Simulation summary

Within r2SCAN+rVV10, cesium hexachlororhenate(IV) [Fm-3m] is found to have a ΔHf of -1.72 eV/atom. PbBaBr2F2 [P4mm] was studied in r2SCAN+rVV10, where its ΔHf equals -2.67 eV/atom. Cd2MgSe3 [P3m1] was studied in DFT (LDA), where its ΔHf equals -0.77 eV/atom. TiNi2Sn [Fm-3m] was studied in MACE-MPA-0 (machine-learned potential), where its ΔHf equals -0.43 eV/atom. Experiment gives it a formation enthalpy of -187 kJ/mol (298 K, direct reaction calorimetry). Ta2TbSbO8 [C2] was studied in DFT (r2SCAN), where its ΔHf equals -2.93 eV/atom. Co2Li3Ge2 [R-3m] was studied in DFT (r2SCAN), where its ΔHf equals -0.24 eV/atom. Hf2RbAsS3 [Cm] was studied in r2SCAN+rVV10, where its ΔHf equals -1.57 eV/atom. Within DFT (r2SCAN), aluminium titanate [Cm] is found to have a ΔHf of -3.21 eV/atom. In experiments on Al2TiO5 (rhomb, Cmcm), the formation enthalpy is -2607.1 kJ/mol (298 K).